First-principles data

Task: estimate the SevenNet-l3i5 (machine-learned potential) result for Ti7Mn2 intermetallic [C2/m, monoclinic].
Answer: bulk modulus K 132 GPa

Q: What does DFT-r2SCAN give for PrPd4Ag intermetallic [F-43m, cubic]?
A: The bulk modulus K is 131 GPa.

Task: estimate the r2SCAN+rVV10 result for the mercury cadmium tin antimonide HgCdSn2Sb4 [I-4, tetragonal].
Answer: bulk modulus K 45 GPa

Q: What does DFT-r2SCAN give for KHg2 intermetallic [Imma, orthorhombic]?
A: The bulk modulus K is 16 GPa.

Q: What does MACE-MPA-0 (machine-learned potential) give for WPt intermetallic [Amm2, orthorhombic]?
A: The bulk modulus K is 304 GPa.

Q: What does r2SCAN+rVV10 give for C7H13NO2 [P-1]?
A: The bulk modulus K is 14 GPa.

Q: What does r2SCAN+U give for Ba3Mn2ZrO9 [P63/mmc]?
A: The bulk modulus K is 145 GPa.

In the lab, CaWO4 (I41/a) shows a bulk modulus of 80.54 GPa (tetragonal, 293 K, Hill average of measured adiabatic single-crystal elastic constants).
Q: What does PET-MAD, Reuss's bound at 300 K, on a structure that the potential relaxed and DFT didn't give for CaWO4 (calcium wolframate) [I4_1/a, tetragonal]?
A: The bulk modulus K is 82 GPa.

Q: What does DFT-r2SCAN give for TiV3Ge2C2 [P3m1, trigonal]?
A: The bulk modulus K is 188 GPa.

Task: estimate the DFT-r2SCAN result for the barium copper oxide BaCu2O2 [I4_1/amd, tetragonal].
Answer: bulk modulus K 76 GPa

Task: estimate the DFT-r2SCAN result for the nickel zinc antimonide Ni5Zn2Sb [Cmmm, orthorhombic].
Answer: bulk modulus K 168 GPa

Q: What does DFT-r2SCAN give for SrHfGe2O7 [C2, monoclinic]?
A: The bulk modulus K is 122 GPa.

Task: estimate the DFT-r2SCAN result for SrPdCuIn intermetallic [R3m, rhombohedral].
Answer: bulk modulus K 53 GPa

Task: estimate the DFT-r2SCAN result for BaAuSi [P213].
Answer: bulk modulus K 63 GPa

Q: What does DFT-r2SCAN give for MgRh4Zn2Al intermetallic [P4/mmm, tetragonal]?
A: The bulk modulus K is 180 GPa.

Q: What does DFT-r2SCAN give for CoRhGe2 [Pmc21]?
A: The bulk modulus K is 159 GPa.

Q: What does vdW-DF3-opt2 give for GaB2P3 [P3m1]?
A: The bulk modulus K is 122 GPa.

Experiment gives ZnV2O6 (monoclinic ambient phase, C2/m) a bulk modulus of 129 GPa (300 K, high-pressure synchrotron powder XRD).
Task: estimate the DFT-r2SCAN result for columbite-type zinc metavanadate.
Answer: bulk modulus K 161 GPa

Task: estimate the DFT-r2SCAN result for LaZnAl intermetallic [C2/m, monoclinic].
Answer: bulk modulus K 56 GPa

Q: What does r2SCAN+rVV10 give for SnGeO3 [R-3]?
A: The bulk modulus K is 48 GPa.

Task: estimate the DFT-PBEsol result for the lithium calcium magnesium bromide Li2CaMgBr6 [R3, rhombohedral].
Answer: bulk modulus K 28 GPa

Task: estimate the r2SCAN+rVV10 result for NbWSeS3 [Pm, monoclinic].
Answer: bulk modulus K 55 GPa

Task: estimate the DFT-r2SCAN result for LaPd4Si2 [P42/mnm].
Answer: bulk modulus K 145 GPa

Task: estimate the MACE-MPA-0 (machine-learned potential) result for Nb5CrMn6 intermetallic [Immm, orthorhombic].
Answer: bulk modulus K 210 GPa